DFT-r2SCAN gives CaIn2Ga4 in Cmcm an optical dielectric constant (real part, 633 nm) of -4.7 and an imaginary permittivity ε″ at 633 nm of 39.

DFT-r2SCAN predicts that Fe2CuPt in P4/mmm (remark: doubtful: the cell and its end members may not have kept one structure) has a formation energy referenced to the Pm-3m phases of Fe3Pt and Cu3Pt of -9.480 meV/atom.

DFT-r2SCAN predicts that Li2SrSiO4 in P3_121 has a m*_DOS (electrons) of 0.66 m_0, a conduction band effective density of states Nc at room temperature of 1.3e+19 per cm³, a CB1–CB2 separation of 0.45 eV, a mh of 6.4 m_0, a hole DOS mass mdh of 9.4 m_0 and an effective density of states at the valence band edge at room temperature of 7.2e+20 per cm³.

r2SCAN+rVV10 gives the (102) surface of Cr2Mn3 in I4/mmm a surface formation energy of 2.22 J/m².

DFT-HSE06 gives BaAu2Ga2 in I4/mmm (+1.5% uniaxial strain along [001]) a volume per atom of 23.6 A^3/atom.

phonons at Γ and the response to a field (r2SCAN+rVV10) gives Mg4CdSe5 in I-4 (temperature: 600, bands: hse06, carriers: electrons, doping: 19) a zero-frequency dielectric constant ε(0) given to AMSET of 7.1 and an effective polar optical phonon energy of 36 meV.

DFT-PBEsol predicts that Zn5HgS6 in P1 has a hole conductivity effective mass (directional harmonic mean) of 0.470 m_0 and an optical transition energy (median) of 4.885 eV.

DFT-HSE06 gives C on As's site next to Ga on As's site in zinc-blende GaAs in F-43m (remark: shallow levels aren't counted) a most positive stable charge state of 1 e and a minimum stable charge of -3 e.

DFT-r2SCAN predicts that GaSbO4 in I41md (at 600 K) has a median MFP of heat-carrying phonons of 27 nm, a median group velocity of heat-carrying phonons of 3.9 km s⁻¹ and a median τph (heat carriers) of 6.5 ps.

In experiments on KFeO2 (Pbca), the volume is 15.55 Å³/atom (diffraction). DFT-r2SCAN predicts that KFeO2 in I-42d has a volume per atom of 15.6 A^3/atom.

r2SCAN+rVV10 with HSE06 band edges predicts that 1L-MoSe2 on an Au(110) electrode (remark: this method failed a lab check: a barrier's change between two contacts, against spectra) has an n-type Schottky barrier height of 0.57 eV and a p-type Schottky barrier height of 1.235 eV.

r2SCAN+U predicts that Ba2V5O8(PO4)4 in Cm has a n(O 2p) per atom summed over filled states of 4.9 and a normalized first moment of the occupied O 2p projected density of states about the VBM of -4.19 eV.

revTPSS gives ScPdAuGa in F-43m a magnetic moment of 0.00 μB per atom.

r2SCAN+U+rVV10 gives KMgTiBr6 in Cc a formation energy from the elements of -1.64 eV/atom.

DFT-r2SCAN predicts that Ho5Ir4Si10 in P4/mbm has a mean Bader basin volume V_Bader of Ho of 15.2 Å3, a mean Bader basin volume V_Bader of Ir of 23.7 Å3 and a mean Bader basin volume V_Bader of Si of 16.3 Å3.

r2SCAN+rVV10 gives Ba3AlP3 in Cmce an electric field gradient Vzz at Al of 0.50 ×10²¹ V/m², an Al quadrupolar asymmetry parameter ηQ of 0.37, an Al quadrupolar coupling magnitude of 1.77 MHz and a highest zero-field quadrupole resonance frequency of the Al nuclei of 0.518 MHz.